First-principles data

Crystal  Symmetry  Case  Method  Remark  Result  experiment
β-Sn  -  -  PW91  -  atomic volume 28.4 Å3/atom  volume = 27.06 Å³/atom (298 K, diffraction)
AlB2-type YB2  P6/mmm  -  r2SCAN  -  Allen-Dynes logarithmic average frequency ωln calculated with the r2SCAN functional 39.2 meV; London magnetic penetration depth of the defect-free crystal from r2SCAN 45 nm; clean-limit coherence length (r2SCAN) 738 nm; spread of SC gap Δ(k) over the FS, r2SCAN 76 %; λ⟨ω²⟩ (r2SCAN) 1009 meV²  -
Hf2TiNbN4  I-4m2  -  PBE  -  atomic volume 11.1 Å3/atom  -
Fr2RbCoF6  Fm-3m  -  r²SCAN+U  -  F2 release energy 5.36 eV per molecule; mass of F2 liberated in step 1 per unit mass of starting material 2.7 %  -
WAsBr  P63mc  sheet, 1 layer  rev-vdW-DF2  -  energy of cleavage 0.55 J/m^2  -
CaMnO3  R-3c  -  r²SCAN+U  -  atomic volume 10.3 Å3/atom  -
LiTiON  Pmmn  -  r2SCAN  -  ΔEf -2.25 eV per atom  -
NaLi2PH2  Pmc21  -  r²SCAN+rVV10  -  pressure coefficient of the mean refractive index 20.67 10⁻³ per GPa; maximum stress-optic constant C 19.41 per TPa; max. AOFM for longitudinal acoustic waves 18.1 10⁻¹⁵ s³/kg; maximum Brillouin figure of merit n⁷p²/(ρv) 1226 10⁻⁹ m² s/kg  -
Bi2O2Se  I4/mmm  +1.5% biaxial strain in the (001) plane  PBEsol  -  out-of-plane strain ε⊥ for the (001) orientation -1.116 %  -
AgBiI4  P2/m  -  HSE06  -  theoretical Eg (direct) 1.89 eV  AgBiI4 (alloy, Fd-3m): smallest direct gap = 1.8 eV (film, UV-vis absorption)
Li3NbO4  Pmn21  -  r2SCAN  -  magnetic moment per atom 0.00 μB/atom  -
TiVSn  P-3m1  double counting: fixed, kelvin: 600  PBEsol+DMFT at 600 K with a fixed double counting  -  magnetic-ion character at the poorer band edge in DMFT, set to 0 if gapless or if a wide band determines the gap 0.0 %  -
rock salt KH  -  -  PBEsol  without LO-TO splitting  highest optical phonon frequency at Γ 470 1/cm  -
Cs2Sn2O3  I213  -  PBE  -  density 4.77 g/cm^3; energy above the lowest-energy combination of other phases 14 meV atom⁻¹; cohesive energy 3.86 eV per atom  Cs2Sn2O3 (orthorhombic, Pnma): density = 4.84 g/cm³
half-Heusler YNiSb  -  -  PBEsol  -  lowest optical phonon frequency at Γ (imaginary shown as negative) 173.0 1/cm; directionally averaged lattice thermal conductivity κL at room temperature 9.569 W/(m K); average κL at room temperature (isotopically pure) 9.829 W/(m K)  thermal conductivity = 2.3 W/(m K) (300 K, lattice part)
VP2O7  P-1  -  PBE  -  magnetic moment per atom 0.00 μB/atom  -
zinc-blende CdTe  F-43m  at 2 GPa  PBE  -  me* 0.06 m0  CdTe (F-43m) at ambient pressure: electron mass = 0.11 m_e (298 K)
Sc2O3  C2/m  F substituting for O (4-fold site), 1 in 18  HSE06  -  theoretical maximum gap around the Fermi energy 5.106 eV; theoretical energy separation between the highest filled and lowest empty states 0.000 eV  undoped Sc2O3 (Ia-3): band gap = 6.0 eV (approximate)
B-containing Si(001) at +1% strain in equilibrium with a reservoir of As at Δμ = −0.47 eV  -  -  VASP (PBE)  -  potential at the clearing threshold -0.856 eV; mean surface stress ⟨f⟩ 1.73 N/m; distance to the nearest phase boundary 0.39 eV; energy of segregation 0.0108 eV  -
RbNbF6  Fm-3m  -  PBE  -  ΔEf -3.19 eV per atom  -
LiInSnTe4  I-4  -  r²SCAN+rVV10  -  theoretical energy band gap 1.19 eV  -
Ti3CdC  Pm-3m  -  LDA  -  near-Fermi-level density of states (DOS, window half-width ≈ 0.2 eV) 0.678 states/eV per atom; Hill shear modulus 111.6 GPa; Hill Young's modulus EH 274.9 GPa; elastic stiffness constant C11 357.2 GPa; elastic stiffness constant C12 77.21 GPa; elastic stiffness constant C44 95.90 GPa  -
ordered Hf0.5Ti0.5GeSi  F222  -  PBEsol  -  unit-cell parameter a 4.993 Å; b 8.541 Å; unit-cell edge length c 8.787 Å; density 7.582 g/cm^3; average nearest-neighbor distance 2.615 Å  -
Nb4N3  Pm-3m  -  PBE  -  theoretical energy band gap 0.00 eV  Nb4N3 (tetragonal, I4/mmm): band gap = 0 eV (a metal, no gap)